First-principles data

At the r2SCAN level, Sc$_{3}$Pd$_{4}$Zn [R$\bar{3}$m, #166] shows a bulk modulus B of 126 GPa.
According to r2SCAN, UFe₄Al₈ [I4/mmm, No. 139] has a bulk modulus B of 117 GPa.
Experiment gives Ca2N (R-3m) a bulk modulus of 45 GPa (synchrotron powder XRD in a diamond-anvil cell at room temperature). According to r2SCAN+rVV10, Ca2N [R-3m] has a bulk modulus B of 37 GPa.
At the r2SCAN level, Ca$_{2}$AgAl$_{7}$ [P$\bar{4}$m2, #115] shows a bulk modulus B of 64 GPa.
At the HSE06 level, Mg$_{3}$Pt$_{2}$In [P4/mmm, #123] shows a bulk modulus B of 81 GPa.
At the MACE-MPA-0 (machine-learned potential) level, Co5Ni2Si2Ge2 [P3m1] shows a bulk modulus B of 181 GPa.
According to PBEsol, TaVGe [Imma, #74] has a bulk modulus B of 205 GPa.
At the PET-OMat-S (machine-learned potential) level, HfPd$_{6}$Sn [P4/mmm, #123] shows a bulk modulus B of 157 GPa.
At the r2SCAN level, Ca₂Pd₆ZnB [R3̄m, No. 166] shows a bulk modulus B of 107 GPa.
At the PBEsol level, ScHfZr$_{3}$ [Cm, #8] shows a bulk modulus B of 89 GPa.
At the r2SCAN level, Co$_{3}$Rh$_{5}$ [P4/mmm, #123] (remark: doubtful) shows a bulk modulus B of 218 GPa.
At the r2SCAN level, Li$_{3}$Gd(BO$_{3}$)$_{2}$ [P2$_{1}$/c, #14] shows a bulk modulus B of 86 GPa.
According to PBEsol, Mg$_{2}$Ti$_{4}$CN [P$\bar{3}$m1, #164] has a bulk modulus B of 107 GPa.
At the r2SCAN level, LuInB$_{2}$O$_{6}$ [R$\bar{3}$, #148] shows a bulk modulus B of 166 GPa.
At the PET-OMat-S (machine-learned potential) level, Mg$_{4}$PtZnGe$_{2}$ [P$\bar{6}$m2, #187] shows a bulk modulus B of 68 GPa.
At the r2SCAN level, DyAl2Si2 [P-3m1] shows a bulk modulus B of 85 GPa.